DFT results

Q: What does r2SCAN+U give for rhombohedral La2NiCoO6 (space group R-3)?
A: The bulk-to-shear modulus ratio is 2.31, the v_l is 6.25 km/s, the speed of sound (transverse waves) is 3.27 km/s, the average sound speed v_avg is 3.66 km/s, the Debye characteristic temperature is 483 K and the lower limit of lattice thermal conductivity is 1.4 W m⁻¹ K⁻¹.

Task: estimate the r2SCAN+rVV10 result for P63/mmc Ru(0001) on Pnma Sr3SiO(100).
Answer: shortest film–substrate distance 2.42 Å and dipole-induced potential shift at the interface 3.02 eV

Task: estimate the r2SCAN with HSE06 band edges result for a N-on-O antisite in triclinic Al17O21N3 (space group P1) (site 1a at 0.15 0.9 0.17) (remark: further charges may be stable).
Answer: acceptor ionization energy (0/-1) 1.66 eV and trap depth E_c − E_t (0/-1) 4.21 eV

As measured, Sr3Fe2O5 (Immm) has an ordered moment of 2.76 μB (for Fe, at 1.4 K, by neutron diffraction, on a powder).
Q: What does r2SCAN+U give for orthorhombic Sr3Fe2O5 (space group Immm)?
A: The maximum on-site magnetic moment is 3.37 μ_B, the magnetization is 0.00 T and the energy gain of the FM state over the most stable alternative spin configuration is -105 meV per magnetic atom.